DFT results

1. tetragonal Ni$_{2}$La$_{3}$B$_{2}$N$_{3}$ (I4/mmm, no. 139): PBEsol with the coupling to phonons Sommerfeld coefficient 13.08 mJ/(mol K²); vs lab value: Sommerfeld coefficient 26 mJ/(mol K²) (roughly, with some nitrogen vacancies, from the low-temperature heat capacity, on a polycrystal)
2. rhombohedral Sn$_{4}$As$_{3}$ (R$\bar{3}$m, no. 166): PBEsol with the coupling to phonons Sommerfeld coefficient 7.18 mJ/(mol K²); vs lab value: Sommerfeld coefficient 6.657 mJ/(mol K²) (in a structure assigned to a non-centrosymmetric group, from 0.37 to 2 K, by heat capacity, on a single crystal)
3. hexagonal Bi$_{2}$Tl (P6/mmm, no. 191): PBEsol with the coupling to phonons Sommerfeld coefficient 7.30 mJ/(mol K²); vs lab value: Sommerfeld coefficient 8.64 mJ/(mol K²) (below 4 K, by relaxation calorimetry, on a polycrystal)